Calculated properties

1. HfTiZnGa [I-4m2]: rev-vdW-DF2 density of states N(E) averaged over approximately EF ± 0.2 eV 0.796 states/eV per atom, mean magnitude of the group velocity on the Fermi surface 3.422 10⁵ m/s
2. Mg(HSeO3)2 [P21/c]: a hybrid's calculation of manganese's light (HSE06 ΔSCF on r²SCAN+U's structure, scaled to measurement) photon energy of Mn(II) emission 1.501 eV
3. Fe4YGd3O12 [Pm, no. 6]: HSE06 theoretical minimum direct band gap 3.64 eV
4. RhPt2S4 [Imma, no. 74]: r²SCAN average net Bader charge per Pt atom 0.33 e, average net Bader charge per Rh atom 0.58 e, average net Bader charge per S atom -0.31 e